DFT (r2SCAN) run on La3Ir8In in R3m finished: unscreened Drude plasma frequency ħω_p = 2.54 eV, lowest plasmon energy ħω_pl = 13.16 eV, quasi-static Q_LSPR (−ε_1/ε_2) at 633 nm = 0.37, solar absorptivity of the opaque material = 36 %, visible light transmittance of a 10 nm film = 17 %, spectral width of the indefinite-permittivity range = 0.00 eV
hybrid DFT (HSE06) run on zinc-blende GaP in F-43m, Ni on Ga's site finished: luminescence band width at 300 K for capture of a hole by the defect with charge -2 = 0.22 eV
r2SCAN+rVV10 run on beta-lead dioxide in P4₂/mnm finished: volume per atom = 14 Å^3/atom; vs experiment: volume 13.87 Å³/atom (diffraction)
HSE06+D3(BJ) run on C4H4BI3N2 in P-1 finished: computed minimum direct band gap = 2.545 eV
r2SCAN+rVV10 run on SnSiO₃ in R3̄, evaluated at temperature T = 600 K finished: median heat-carrier MFP = 69 nm, thermal-conductivity-weighted median phonon group velocity = 3.1 km/s, median τ_ph (heat carriers) = 16 ps
DFT (PBEsol) run on Ir₄BSi in C2/m finished: minimum optical phonon frequency ω_min at the Γ point (imaginary modes negative) = -306.7 cm-1
r2SCAN+U shifted to the HSE06 gap run on Ca2CoAlO5 in P1 finished: n(0) = 2.13, optical permittivity ε_opt = 4.54, real part of the complex refractive index at 589 nm = 2.64, birefringence Δn at long wavelengths = 0.432, birefringence (λ = 589 nm) = 0.881, absorption threshold for vertical transitions at α = 1 μm⁻¹ = 2.08 eV
r2SCAN with HSE06 band edges run on wurtzite-derived Mg₂SbN₃, Sbᵢ defect, atomic chemical potentials pinned by the products of host decomposition (remark: further charges may be stable) finished: defect formation energy of the +1 charge state for E_F at the valence band edge = 4.75 eV
DFT (r2SCAN) run on LaIr₂SnP in P4/nmm finished: Bader partial charge averaged over La sites = 1.61 e, Bader partial charge averaged over Ir sites = -0.86 e, Bader partial charge averaged over Sn sites = 0.30 e, Bader partial charge averaged over P sites = -0.19 e
hybrid DFT (HSE06) run on Nb₉WO₂₅ in C2 finished: maximum absolute local magnetic moment on Nb (atomic-sphere integration) = 0.17 μ_B
r2SCAN+U run on CoRuF₆ in R3̄ finished: hydrostatic pressure coefficient of the energy gap = -7.1 meV/GPa, computed ∂E_g/∂(ln V) = 0.23 eV, computed direct band gap deformation potential ∂E_g,dir/∂ln V = 0.18 eV, volume scaling exponent of the magnetic moment = 0.06, K = 32.4 GPa
DFT (r2SCAN) run on Ba₂RhAu₃Sn₄ in P4̄m2 finished: unscreened Drude plasma frequency ħω_p = 4.40 eV, lowest unscreened intraband plasma energy over electric-field directions = 2.70 eV, lowest plasmon energy ħω_pl = 11.27 eV, quasi-static Q_LSPR (−ε_1/ε_2) at 633 nm = 0.39, solar absorptivity of the opaque material = 40 %, visible light transmittance of a 10 nm film = 37 %
DFT (r2SCAN) run on lithium metathiogermanate (Li₂GeS₃) in Cmc2₁ finished: computed smallest direct band-gap energy E_g,dir = 3.01 eV
r2SCAN+U+rVV10 run on Tl2VBr4F2 in I4/mmm finished: volume per atom = 26 Å^3/atom
Boltzmann equation in r2SCAN+U run on Cu₂NiO₃ in Pmmn finished: κ_C/(κ_P + κ_C) at T = 300 K (r2SCAN+U phonon BTE) = 1.78 %, r2SCAN+U BTE mode-averaged phonon linewidth normalized by frequency at 300 K = 1.53 %
r2SCAN+U run on Lu₂CuNiO₅ in Pmc2₁ finished: largest atomic magnetic moment = 1.19 μ_B, saturation magnetization = 0.01 T, Fermi-level spin polarization magnitude = 49 %, energetic preference for ferromagnetism over the lowest-lying alternative ordering = -88 meV per magnetic atom